Crystal & Symmetry & Case & Method & Remark & Result & experimental value \\
\hline
rock-salt MgSe & Fm-3m & at 1.5 GPa & MACE-MPA-0+D3(BJ) (machine-learned potential) & - & volume per atom 19.5 Å^3/atom & - \\
P-copper tungsten sulfide & - & - & r2SCAN+rVV10 & - & electron density-of-states effective mass 1.74 mₑ; minimum directional electron effective mass 0.78 mₑ; m*e along the heaviest axis 1.33 mₑ; energy of the next band above the CBM at the same k-point, relative to the CBM 0.72 eV; DOS effective mass md* for holes 2.17 mₑ; smallest principal effective mass of holes 1.15 mₑ & - \\
Na2Zn & I4/mcm & - & optB88-vdW & - & lowest optical phonon frequency at Γ (imaginary shown as negative) 79.42 1/cm & - \\
kyawthuite (bismuth antimonate) & C2/c & - & r2SCAN & - & highest hole effective mass in any crystal direction 9.98 mₑ; energy separation between the highest and second-highest valence bands at the VBM k-point 0.26 eV; minimum energy separation to the next conduction band for states near the CBM 0.74 eV; smallest separation ΔE_min to the next band for near-edge hole states 0.10 eV & - \\
GeSi2O6 & P32 & - & GW (G0W0 from r2SCAN) & - & computed bandgap 8.33 eV & - \\
copper & Fm-3m & -1.6% isotropic strain within the (001) plane & PBEsol & - & bulk resistivity at room temperature 1.6 uOhm cm & unstrained Cu (Fm-3m): resistivity 1.75 μΩ cm (cold-worked) \\
UNiRuSi2 & P4/nmm & - & r2SCAN & - & formation energy per atom -0.74 eV per atom & - \\
KB2F7 & P21/c & - & r2SCAN & - & formation energy per atom -3.14 eV per atom & - \\
In2ZrF6 & C2/c & - & PBE & - & net spin moment 0.00 μB/atom & - \\
NiSiS2 & I-42d & - & a learned potential, on a structure that the potential relaxed and DFT didn't & - & equilibrium volume V0 from ML force field relaxation only (no DFT relaxation) 15.94 Å^3/atom; E_f (MLIP energy and geometry, not DFT-relaxed) -0.352 eV per atom; energy relative to competing phases from a machine-learning potential, on a geometry optimized with the potential but not with DFT 317 meV per atom & - \\
diarsenic trisulfide & P63cm & - & r2SCAN+rVV10 & - & density ρ 3.19 g cm⁻³; E_hull (compound itself excluded from the hull) 26 meV per atom; cohesion energy 3.22 eV per atom & As2S3 (monoclinic, P21/c): density 3.43 g/cm³; As2S3 (phase not stated): cohesive energy 3.32 eV per atom (heats of formation) \\
KHg3 & Pm-3m & - & r2SCAN & - & density ρ 8.92 g cm⁻³; E_hull (compound itself excluded from the hull) 39 meV per atom; cohesion energy 0.78 eV per atom; density of states at the Fermi energy 0.39 per eV per atom & - \\
antimony & Cmce & - & r2SCAN+rVV10 & - & formation energy per atom 0.04 eV per atom & Sb (amorphous, IV, explosive): formation enthalpy 2.54 kcal/mol (298 K, relative to crystalline Sb III) \\
RhPtAlSi & P21 & - & r2SCAN & - & net spin moment 0.00 μB/atom & - \\
Lu2HfB6 & R-3m & - & PBEsol & - & bulk modulus K 213 GPa & - \\
zinc gallium selenide & P-42m & - & HSE06 & - & computed Eg^dir 2.24 eV & ZnGa2Se4 (defective stannite, I-42m): band gap 2.32 eV (single crystal, 298 K, optical absorption) \\
TiWP & Pnma & - & PBEsol & - & formation energy per atom -0.80 eV per atom & - \\
NaCuZnF6 & R-3 & - & r2SCAN & - & highest magnetic moment on any atom 1.21 Bohr magnetons; saturation magnetization 0.00 T; energetic preference for ferromagnetism over the lowest-lying alternative ordering -17 meV per magnetic atom & - \\
HfZrO2Se2 & R3 & gap: HSE06, wavelength: 589, thickness: 500 & HSE06 (with r2SCAN's spin-orbit coupling added) & - & computed band gap in the presence of spin-orbit coupling 2.94 eV; computed difference between the minimum direct and fundamental band gaps including spin–orbit coupling 0.11 eV & - \\
potassium tetrabromopalladate & P4/mmm & +3% strain along [001], no Poisson relaxation & WC & - & E(ε) − E(0) 1.583 meV per atom; tension-positive uniaxial stress 0.519 GPa & - \\
YRhB & P63/mmc & - & r2SCAN & - & density ρ 6.91 g cm⁻³; cohesion energy 5.92 eV per atom; density of states at the Fermi energy 0.58 per eV per atom & - \\
211 MAX phase Ti2AlC & - & +0.75% isotropic strain within the (0001) plane & PBE & - & computed bandgap 0.00 eV & unstrained Ti2AlC (MAX phase, P63/mmc): band gap 0 eV (a metal, no gap) \\
Au3Mo3Se7I7 & R3 & - & HSE06 & - & computed Eg^dir 2.78 eV & - \\
BeSO4 & I-4 & - & PBEsol & - & formation energy per atom -1.96 eV per atom & formation enthalpy -288.05 kcal/mol (α, 298 K) \\
CuInTiO4 & R3m & - & r2SCAN & - & volume per atom 13.2 Å^3/atom & - \\
LiMo3Te3I & P-1 & spin-unpolarized & r2SCAN+D4 & - & volume per atom 24.4 Å^3/atom & - \\
RbTlCl2 & P4/mmm & - & HSE06 & - & computed bandgap 3.66 eV & - \\
AlB2-type titanium diboride & - & -4.5% isotropic strain within the (0001) plane & PBEsol & - & a 2.882 Å; c lattice constant 3.255 Å; density ρ 4.930 g cm⁻³; mean nearest-neighbor separation 1.885 Å; shortest bond length from B to its first coordination sphere 1.664 Å; maximum first-shell B–neighbour separation r_max 1.664 Å & unstrained TiB2 (P6/mmm): a = 3.028, c = 3.228 Å; unstrained TiB2 (hexagonal, hP3, P6/mmm): density 4.5 g/cm³ \\
gallium sesquisulfide & C2/m & - & r2SCAN+rVV10 & without LO-TO splitting & ω_max(Γ) 400 1/cm & Ga2S3 (Cc): highest zone-centre phonon 411 cm⁻¹ (powder, infrared spectroscopy) \\
AgYOS & P4/nmm & - & r2SCAN+rVV10 & - & lowest optical phonon frequency 19 1/cm; maximum zone-center phonon frequency with LO-TO splitting 582 1/cm; total width of the hyperbolic bands 324 1/cm & - \\
Ni2Be9B & R3m & - & r2SCAN & - & volume per atom 7.8 Å^3/atom & - \\
In2Se2S & Cc & - & PBEsol & - & density ρ 5.00 g cm⁻³ & - \\